First-principles data

When pyrochlore Y2Ti2O7 (Fd-3m) is calculated with HSE06 hybrid DFT, the clamped-ion dielectric permittivity ε(∞) is 4.86, the refraction index is 2.20, the Δn is 0.000, the reflectance R (hν < Eg) is 0.141 and the electronic polarizability is 17.3 Å³ per formula unit. Experimentally, it has a refractive index of 2.34 (quoted bulk value). We ran r2SCAN meta-GGA on SrMg4 (I4/m, #87) and found that its colour parameter L* is 92, its a* value is 0.00, its b* is 2 and its chroma C* is 2. We ran r2SCAN meta-GGA on Y3Mg (Immm, #71) and found that its resistivity–mean free path product along the worst axis is 27.6 ×10⁻¹⁶ Ω m². When ZnMn2(PO4)2 (C2/c, #15) is calculated with r²SCAN+U, the VB1–VB2 splitting in the spin channel of the VBM is 0.00 eV. When the F_{O} defect in BaAl2(P2O7)2 (P-1, #2) (Wyckoff 2i, x = 0.23, y = 0.64, z = 0.98, growth conditions giving the defect its lowest formation energy) is calculated with r²SCAN with HSE06 band edges, the E_form at the VBM (q = +1) is -2.52 eV, the E_form at the VBM (q = 0) is 1.97 eV and the E_form at the VBM (q = -1) is 5.67 eV. We ran r²SCAN+rVV10 on Ba2ZnS3 (Pnma, #62) and found that its formation energy relative to the convex hull is 0.0 meV/atom, its cohesive energy Ec is 4.54 eV per atom and its ρ_calc is 4.57 g/cm^3. Experimentally, it has a density of 4.5 g/cm³ (orthorhombic, experimental). When Pt3InB (R-3m, #166) is calculated with r2SCAN meta-GGA, the Fermi-level DOS including spin-orbit effects is 0.28 per eV per atom. We ran r2SCAN meta-GGA on Ba2Au3Ga5 (Ibam, #72) and found that its barium 5p occupation number per atom is 5.9, its Ba 5p-band center vs. EF (occupied states) is -13.40 eV, its gold 5d occupation number per atom is 9.6, its Au 5d-band center vs. EF (occupied states) is -4.86 eV, its gallium 4s occupation number per atom is 1.3 and its Ga 4s-band center vs. EF (occupied states) is -6.07 eV. When Cd2Sn2As2BiSb (C2, #5) is calculated with CAM-B3LYP, the average volume per atom is 32 Å^3/atom. When Ti2Pt2GeSi (Pm) is calculated with r2SCAN meta-GGA, the formation energy relative to the convex hull is 5 meV/atom, the cohesive energy Ec is 5.90 eV per atom, the ρ_calc is 9.45 g/cm^3 and the ΔEf with SOC is -1.017 eV per atom. When Ca2MgAg3 (P63/mmc) is calculated with r2SCAN meta-GGA, the plasma energy is 4.65 eV, the Fermi-surface rms average of vF is 5.75 ×10⁵ m/s, the ρλ is 15.0 ×10⁻¹⁶ Ω m², the min. plasma freq. is 4.51 eV, the ħω_p (max) is 4.92 eV and the electrical resistivity times electron mean free path (ρ·λ) for transport along the best axis is 13.5 ×10⁻¹⁶ Ω m². When LiCa2SiN3 (P21/c) is calculated with r2SCAN meta-GGA, the vibrational Helmholtz free energy at 50 K is 75 meV/atom, the vibrational Helmholtz free energy at 100 K is 74 meV/atom, the vibrational Helmholtz free energy at 200 K is 67 meV/atom, the vibrational Helmholtz free energy at 298 K is 53 meV/atom, the vibrational Helmholtz free energy at 600 K is -24 meV/atom and the vibrational Helmholtz free energy at 1000 K is -181 meV/atom. When Na4Ag2I5Cl (C2/m, #12) is calculated with r2SCAN meta-GGA, the formation energy is -1.2 eV per atom. When Rh2ZnIn (Fm-3m) is calculated with r²SCAN+rVV10, the theoretical bandgap energy is 0.0 eV. When C14 TiMn2 is calculated with PBE0, the average volume per atom is 17 Å^3/atom. In the lab, TiMn2 (P63/mmc) shows a volume of 13.27 Å³/atom (diffraction). We ran r²SCAN with HSE06 band edges on the Zn_{i} defect in zinc(II) oxide (ZnO) (P6_3mc, #186) (optimal growth conditions for forming the defect) (remark: further charges may be stable) and found that its E_form at the VBM (q = 0) is 3.09 eV. When the neutral Pd_{P} defect in YPd4P2 (P4_2/mnm, #136) (28-atom supercell) is calculated with r2SCAN meta-GGA, the avg. 1NN radial relaxation around the defect (+ outward, − inward) is 0.196 Å and the largest displacement of a host atom is 0.289 Å. When ZrNi4Ga2Al (R-3m, #166) is calculated with r2SCAN meta-GGA, the Zr-4d N(EF) per eV per Zr atom is 1.01, the Ni-3d N(EF) per eV per Ni atom is 0.62, the Ga-4s N(EF) per eV per Ga atom is 0.047, the Ga-4p N(EF) per eV per Ga atom is 0.32 and the Al-3p N(EF) per eV per Al atom is 0.20. When Sc2GeS (I4_1/amd, #141) is calculated with r2SCAN meta-GGA, the average volume per atom is 19 Å^3/atom. We ran SevenNet-l3i5+D3(BJ) (machine-learned potential) on Ba2SbAsO6 (Cm, #8) and found that its lowest q = 0 optical phonon frequency ν_opt (minus sign if imaginary) is 26.62 1/cm. When Cs2CaMn2Te4 (C2/m) (on the lattice of Cs2CaCd2Te4) is calculated with HSE06 hybrid DFT, the magnetization M is 1.1 μB per atom. We ran HSE06 + spin-orbit coupling on conduction electrons in BaCuSeF (P4/nmm, #129) and found that its thermopower at 900 K for a doping level of 1e+18 cm⁻³ is -561 uV/K, its thermopower at 900 K for a doping level of 1e+19 cm⁻³ is -364 uV/K, its thermopower at 900 K for a doping level of 1e+20 cm⁻³ is -184 uV/K and its thermopower at 900 K for a doping level of 1e+21 cm⁻³ is -74 uV/K. When NaLiZnS2 (P3m1, #156) is calculated with r2SCAN meta-GGA, the unsigned quadrupole coupling constant (QCC) of Li is 0.135 MHz, the Li NQR frequency ν_NQR (highest line) is 0.068 MHz, the main component Vzz of the EFG tensor at Zn is -3.08 ×10²¹ V/m², the Zn-site field-gradient asymmetry parameter is 0.00, the unsigned quadrupole coupling constant (QCC) of Zn is 9.10 MHz and the Zn NQR frequency ν_NQR (highest line) is 2.73 MHz. When Ca3In2 (P42/mnm) is calculated with r2SCAN meta-GGA, the plasma energy is 2.08 eV, the Fermi-surface rms average of vF is 2.97 ×10⁵ m/s, the ρλ is 36.3 ×10⁻¹⁶ Ω m², the min. plasma freq. is 1.86 eV, the ħω_p (max) is 2.45 eV and the electrical resistivity times electron mean free path (ρ·λ) for transport along the best axis is 26.4 ×10⁻¹⁶ Ω m². When layered cesium antimony iodide is calculated with r2SCAN meta-GGA, the average volume per atom is 47 Å^3/atom. When it is measured, the volume is 45.73 Å³/atom (diffraction). When Pb4ZnS4Se (R3m, #160) is calculated with GGA-PBEsol, the average volume per atom is 24 Å^3/atom. When the (111) surface of TaO (Pm-3m) is calculated with GGA-PBEsol, the surface energy σ is 2.4 J m-2. We ran r2SCAN meta-GGA on Hf10Ge7 (P-31m, #162) and found that its average interband ε₂ between 800 and 2500 nm is 31. When B20 chromium monogermanide (P2_13, #198) (double counting: fixed, bands: r2scan, kelvin: 600) is calculated with r²SCAN+DMFT at 600 K with a fixed double counting, the magnetic-ion contribution to the states at the poorer edge of the DMFT gap (0 if there is no gap or a wide band sets it) is 0.00 %. When Mg3BeAl8O16 (P63mc) is calculated with r2SCAN meta-GGA, the main component Vzz of the EFG tensor at Be is -0.32 ×10²¹ V/m², the Be-site field-gradient asymmetry parameter is 0.00, the unsigned quadrupole coupling constant (QCC) of Be is 0.405 MHz and the Be NQR frequency ν_NQR (highest line) is 0.202 MHz. We ran r2SCAN meta-GGA on Sc3Ir4P4 (Immm) and found that its average interband ε₂ between 800 and 2500 nm is 19. We ran PBEsol+DMFT on VWIrNi (Pmmm, #47) and found that its highest long-lived on-site d-electron moment in the paramagnetic (PM) phase is 0.145 Bohr magnetons, its largest instantaneous d-shell magnetic moment is 1.812 Bohr magnetons and its ratio of the quasiparticle effective mass to the band mass is 1.161.